Calculated properties

crystal & symmetry & case & method & result & experiment \\
\hline
zinc-blende ZnSe & F-43m & +4.5% uniaxial strain along [110], other dimensions held & HSEsol & calculated E_gap 1.97 eV & unstrained ZnSe (F-43m): band gap = 2.8 eV (0 K) \\
KCsCl2F2 & #107 & - & r2SCAN meta-GGA & energy above hull (E_hull) 23 meV atom⁻¹; crystal binding energy relative to isolated atoms 2.97 eV per atom; density ρ 3.02 g/cm³ & - \\
WSrLiF8 & #82 & - & HSE06 hybrid DFT & max. abs. magnetic moment per W atom (within atomic spheres) 0.50 μB & - \\
InPd4Ba2Sb3 & #115 & - & r2SCAN meta-GGA & magnitude of the In quadrupole coupling constant 81.5 MHz; highest pure quadrupole resonance frequency of indium 13.6 MHz & - \\
ScBaHO2 & #154 & - & r2SCAN meta-GGA & 1s orbital population per H atom (occupied states) 1.5; H 1s-band center vs. VBM (occupied states) -1.49 eV & - \\
Zn4SbPI2 & #121 & temperature: 300 & Boltzmann equation in PET-MAD, on a structure that the potential relaxed and DFT didn't & direction-averaged lattice thermal conductivity at 300 K from the phonon BTE with a machine-learning interatomic potential 1.49 W/(m K); BTE-calculated κ_latt in the direction of easiest heat flow at 300 K (ML interatomic potential) 1.74 W/(m K); κL along the lowest-κ direction at 300 K (MLIP, BTE) 1.01 W/(m K); anisotropy factor κ_lat(max)/κ_lat(min) at T = 300 K from the BTE with MLIP force constants 1.72; MLIP-BTE average κ_lat at 300 K with no isotope scattering 1.50 W/(m K); mean ratio of phonon linewidth to phonon frequency at 300 K from the Boltzmann equation with MLIP force constants 4.07 % & - \\
hematophanite (Fe3Pb4O8Cl) & - & - & WC & electron spin polarization in an energy window around EF -43.05 %; maximum atom-resolved spin moment 3.810 μB & ordered moment = 3.94 μB (for Fe, at 10 K, by neutron diffraction, on a powder) \\
WSnF5 & #15 & - & r2SCAN+U & shortest W–F bond length 2.07 angstrom; shortest Sn–F bond length 2.16 angstrom & - \\